Simulation summary

- Ca2CdTeO6 (#146): SevenNet-l3i5+D3(BJ) (machine-learned potential) (remark: without LO-TO splitting) highest phonon wavenumber at q = 0 (without LO–TO splitting) 678 1/cm
- ZrPt8 (I4/mmm), on the lattice of WPt8: DFT-PBEsol (remark: without LO-TO splitting) highest phonon wavenumber at q = 0 (without LO–TO splitting) 226 1/cm
- Sc4Au3Tl (#166), pressure: 3 GPa: hybrid DFT (HSE06) (remark: without LO-TO splitting) highest phonon wavenumber at q = 0 (without LO–TO splitting) 222 1/cm
- Ni3TeO8 (#3): r2SCAN+U (remark: without LO-TO splitting) highest phonon wavenumber at q = 0 (without LO–TO splitting) 717 1/cm
- Rb2Se (Fdd2), on the lattice of Cs2Se: DFT-PBEsol (remark: without LO-TO splitting) highest phonon wavenumber at q = 0 (without LO–TO splitting) 98 1/cm
- PbC4NH5S2 (#2): r2SCAN+rVV10 (remark: without LO-TO splitting) highest phonon wavenumber at q = 0 (without LO–TO splitting) 3474 1/cm
- Al4NP2As (#38): DFT (r2SCAN) (remark: without LO-TO splitting) highest phonon wavenumber at q = 0 (without LO–TO splitting) 561 1/cm
- InBr2I (#194): DFT (r2SCAN) (remark: without LO-TO splitting) highest phonon wavenumber at q = 0 (without LO–TO splitting) 198 1/cm
- Pt2Ge3 (#62): DFT (r2SCAN) (remark: has imaginary modes; without LO-TO splitting) highest phonon wavenumber at q = 0 (without LO–TO splitting) 256 1/cm
- BaRu2SiP (#107): PET-OMAD-S (machine-learned potential) (remark: without LO-TO splitting) highest phonon wavenumber at q = 0 (without LO–TO splitting) 394 1/cm
- double perovskite Ba2NiWO6: PBEsol+U (remark: without LO-TO splitting) highest phonon wavenumber at q = 0 (without LO–TO splitting) 816 1/cm [experiment: highest zone-centre phonon = 816 cm⁻¹ (powder, Raman)]
- Sb4O5Br2 (#14): r2SCAN+rVV10 (remark: has imaginary modes; without LO-TO splitting) highest phonon wavenumber at q = 0 (without LO–TO splitting) 837 1/cm
- MgCdO2 (#160): SOGGA (remark: without LO-TO splitting) highest phonon wavenumber at q = 0 (without LO–TO splitting) 558 1/cm
- Mg2Rh (#140): BEEF-vdW (remark: without LO-TO splitting) highest phonon wavenumber at q = 0 (without LO–TO splitting) 312 1/cm
- Ta5Ru (#65): hybrid DFT (HSE06) (remark: without LO-TO splitting) highest phonon wavenumber at q = 0 (without LO–TO splitting) 204 1/cm
- Sr3ZnGa3Si2 (#189): DFT-PBEsol (remark: without LO-TO splitting) highest phonon wavenumber at q = 0 (without LO–TO splitting) 249 1/cm